Computed values

When Ho2O3 (Ia-3) is measured, the heat capacity is 120 J/(mol K) (298.15 K, evaluated compilation). We ran r2SCAN meta-GGA on Ho2O3 (Ia-3) and found that its heat capacity Cv at 50 K is 18.5 J/(mol K), its heat capacity Cv at 100 K is 44.5 J/(mol K), its heat capacity Cv at 200 K is 82.5 J/(mol K), its heat capacity Cv at 298 K is 101.0 J/(mol K), its heat capacity Cv at 600 K is 118.0 J/(mol K) and its heat capacity Cv at 1000 K is 122.0 J/(mol K). When half-Heusler HoPtSb is calculated with r2SCAN meta-GGA, the heat capacity Cv at 50 K is 33.0 J/(mol K), the heat capacity Cv at 100 K is 58.8 J/(mol K), the heat capacity Cv at 200 K is 70.2 J/(mol K), the heat capacity Cv at 298 K is 72.6 J/(mol K), the heat capacity Cv at 600 K is 74.4 J/(mol K) and the heat capacity Cv at 1000 K is 74.7 J/(mol K).